Computed values

[HSE06] rhombohedral LaSeI (R-3m): calculated smallest direct gap = 3.49 eV
[HSE06] 2H-AlP: calculated smallest direct gap = 3.22 eV; vs experiment: AlP (zincblende, F-43m): smallest direct gap = 3.62 eV (298 K)
[r²SCAN] MgMn4GeAs2 (Aem2): calculated smallest direct gap = 0.67 eV
[HSEsol] hexagonal Li6TeS2 (P-62m): calculated smallest direct gap = 3.84 eV, calculated density = 2.67 g cm⁻³, energy above the convex hull of competing phases = 95 meV atom⁻¹
[HSE06] monoclinic Mg3Co2O6 (C2/m): calculated smallest direct gap = 4.01 eV
[r2SCAN+U+rVV10] Cs4MnSb2Cl12 (R-3m): calculated smallest direct gap = 2.82 eV; vs experiment: band gap = 2.98 eV (<111> layered vacancy-ordered double perovskite, powder, UV-vis absorption)
[HSE06] tetragonal ordered Hg0.5Cd0.25Zn0.25S (I-4): calculated smallest direct gap = 1.45 eV
[HSE06] monoclinic NaLiTiO3 (C2/m): calculated smallest direct gap = 4.89 eV